Computed values

beta-TeO<sub>3</sub> / HSE06 hybrid DFT / calculated direct band gap: 2.842 eV
zinc-blende AlSb, uniaxially strained by +2.25% along [111], zero transverse strain / DFT (PBEsol) / hole effective mass (harmonic mean over directions): 0.164 m0 / strain energy per atom: 4.756 meV/atom / uniaxial stress (tension positive): 2.248 GPa [experiment: unstrained AlSb (zincblende, F-43m): hole mass = 0.4 m_e (300 K)]
SrGa2S4 [Cccm] / r2SCAN meta-GGA / density ρ: 3.53 g/cm^3 / E<sub>compound</sub> − E<sub>competing</sub> phases: 14 meV/atom / cohesive energy of the solid: 4.12 eV/atom
tetragonal Ru<sub>2</sub>NbTi [P4/mmm] / LDA (VWN) / density of states within about 0.2 eV of the Fermi energy: 0.805 states/eV per atom / mean Fermi velocity ⟨v<sub>F</sub>⟩: 3.092 10⁵ m/s
Sillén-type BiBaO<sub>2</sub>Br / r2SCAN meta-GGA / enthalpy of formation: -2.1 eV/atom
cotunnite-type CaF<sub>2</sub> / DFT (PBE) / average volume per atom: 13 Å³ per atom [experiment: CaF2 (Fm-3m): volume = 13.59 Å³/atom (diffraction)]
monoclinic ordered W<sub>0.25</sub>Mo<sub>0.75</sub>S<sub>1.5</sub>Se<sub>0.5</sub> [Cm], at p = 4 GPa / DFT (PBE) / hole effective mass (harmonic mean over directions): 0.661 m0
monoclinic InScLi<sub>2</sub>Br<sub>6</sub> [C2/m] / HSE06 hybrid DFT / calculated E<sub>gap</sub>: 2.2 eV
Pb3ZnP5O9N5 [P1] / r2SCAN meta-GGA / density ρ: 6.13 g/cm^3 / E<sub>compound</sub> − E<sub>competing</sub> phases: 24 meV/atom / cohesive energy of the solid: 4.82 eV/atom
BaVF4 [Cmc21] / r2SCAN meta-GGA / density ρ: 4.75 g/cm^3 / E<sub>compound</sub> − E<sub>competing</sub> phases: 0 meV/atom / cohesive energy of the solid: 5.33 eV/atom
SrGa2H2 [P-3m1], neutral Ga vacancy, 30-atom cell, from the pure elements / r2SCAN+D4 (remark: doubtful: it includes the strain energy of another functional's geometry) / formation energy E<sub>f</sub>: 2.7 eV
tetragonal Sc<sub>2</sub>YSi<sub>2</sub> [P4/mbm] / r2SCAN meta-GGA / maximum on-site magnetic moment: 0.17 Bohr magnetons / net magnetization: 0.11 T / absolute DOS spin polarization at E<sub>F</sub>: 33 % / energy by which FM order is favored over the best competing order: 5 meV per magnetic atom